Calculated properties

NaOsO₃ in Pnma by r2SCANh → theoretical E_g (direct) 1.54 eV; vs expt.: band gap 0.1 eV (extrapolated to 0 K, by optical conductivity)
Pd₃PtInAl(1 2 0) surface in Pmn2₁ by RPBE → DFT-RPBE adsorption energy E_ads of O 0.39 eV, RPBE E_ad(CO) -1.36 eV, RPBE adsorption energy of O relative to that of CO 1.75 eV
Ba4Cu3Al in Pmm2 by r²SCAN → atomic volume 33.0 Å3/atom
Sr₂CrOsO₆ in R-3 by r2SCAN+U → root-mean-square displacement of Sr along one axis at 298 K 0.079 Å, root-mean-square displacement of Cr along one axis at 298 K 0.053 Å, root-mean-square displacement of Os along one axis at 298 K 0.047 Å, root-mean-square displacement of O along one axis at 298 K 0.088 Å
tilasite (CaMg(AsO₄)F), arsenic-site silicon by HSE06 → (0/-1) acceptor level above the valence band 1.40 eV, (0/-1) acceptor level below the conduction band 4.92 eV
ScCo₂Sn₂ in Pmmn by r²SCAN → r²SCAN fraction of the positive part of CTE(300 K) compensated by modes with γ_i < 0 0.00 %, r2SCAN full-QHA average linear CTE at 300 K 13.5 ppm/°C, E·⟨α_L⟩² (⟨α_L⟩ from r2SCAN at T = 300 K) 23.0 J/(m³ K²)
Ba₂PbUO₆ in Fm-3m by PBEsol → density 7.665 g/cm³, mean NN distance 2.316 Å, a-axis length 8.909 Å, average of the 6 shortest interatomic distances from the Pb site 2.388 Å
ordered La₂Br₂.₅Cl₀.₅ in C2/m by r2SCAN+rVV10 → Fermi-level density of states 0.32 per eV per atom
KHf₂₀HTe₈ in P1 by r2SCAN+rVV10 → incompressibility 54 GPa
NaCa₄F₁₀ in C2/m by r²SCAN → electron effective mass m_n* (density of states) 13 m_e, effective density of states in the conduction band at 300 K 1.1e+21 per cm³, hole mass 2.6 m_e, hole DOS effective mass 2.8 m_e, valence-band effective DOS at 300 K 1.2e+20 per cm³, spacing between the uppermost valence band and the next one of like spin 0.05 eV
CaMgIn₄S₈ in R3m, p-type carriers by HSE06 + SOC → Seebeck coefficient (1e+18 cm⁻³ doping, 300 K) 577 μV/K, Seebeck coefficient (1e+19 cm⁻³ doping, 300 K) 385 μV/K, Seebeck coefficient (1e+20 cm⁻³ doping, 300 K) 229 μV/K, Seebeck coefficient (1e+21 cm⁻³ doping, 300 K) 131 μV/K
tetragonal Ca₂ZnN₂(001) on top of TiO₂(112) [I4₁/amd] by r2SCAN+rVV10 → work of separation W_sep 0.93 J/m², minimum distance across the interface d_min 2.42 Å, interfacial dipole energy -3.58 eV
Y₃Ir₂PtIn₃ in P-62m by r²SCAN → stiffness coefficient c11 159 GPa, stiffness coefficient c12 102 GPa, stiffness coefficient c13 98.4 GPa, stiffness coefficient c33 140 GPa, stiffness coefficient c44 53.8 GPa
LaMg₂GeN in Cmcm by r²SCAN → nearest-neighbour Mg–N distance 2.03 Å, nearest-neighbour Mg–Ge distance 2.65 Å, nearest-neighbour La–N distance 2.80 Å
Ca₂NiCu₃Ga₄ in P-4m2 by r²SCAN → L* 86, a* coordinate in CIELAB color space 1, b* 3, colour coordinate C* (CIELAB) 3
NaTa₃N₅ in Cmcm by r²SCAN → density of states at the Fermi level with spin-orbit coupling 0.26 per eV per atom, atomization energy per atom with SOC 6.45 eV atom⁻¹
CuC₂S₂O₆F₆ in P-1 by r2SCAN+rVV10 and HSE06 → optical dielectric constant 2.29, ε_ion 1.29, refractive index 1.51, optical birefringence 0.064, normal-incidence reflectance below the band gap 0.042, electronic polarizability volume 14.9 Å³ per formula unit
amorphous Hf49Y40La11 oxide by r2SCAN+rVV10 (remark: a learned potential made the glass) → density 7.431 g/cm³, Young's modulus 126.407 GPa, average cation coordination number 6.441, mean bond length ⟨d⟩ 2.238 Å, formation energy -3.799 eV atom⁻¹
Ba₄Mn₂O₇ in Cmce by r2SCAN+U → E_form -2.68 eV atom⁻¹
BaSrZnP₂ in Cmc2₁ by r2SCAN+rVV10 → nearest-neighbour Zn–P distance 2.49 Å, nearest-neighbour Sr–P distance 2.95 Å, nearest-neighbour Ba–P distance 3.11 Å
Ti₂NiPdCu₂Ga₂ in P-4m2 by r²SCAN → principal EFG component V_zz at the Ga site 1.23 ×10²¹ V/m², electric field gradient asymmetry η at the gallium nucleus 0.12, absolute value of eQV_zz/h at the gallium nucleus 5.08 MHz, Ga NQR frequency ν_NQR (highest line) 2.55 MHz
Mg4RhAu2 in R-3m by r²SCAN → spectral extent of optical hyperbolicity 0.00 eV, average interband contribution to Im(ε) in the 800–2500 nm range 32
NiAs-type PtSn in P6₃/mmc by r²SCAN → G-modulus 49 GPa, Young's modulus 133 GPa
Ba4SrMg in P4/mmm by r²SCAN → principal EFG component V_zz at the Mg site 0.33 ×10²¹ V/m², electric field gradient asymmetry η at the magnesium nucleus 0.00, absolute value of eQV_zz/h at the magnesium nucleus 1.59 MHz, Mg NQR frequency ν_NQR (highest line) 0.478 MHz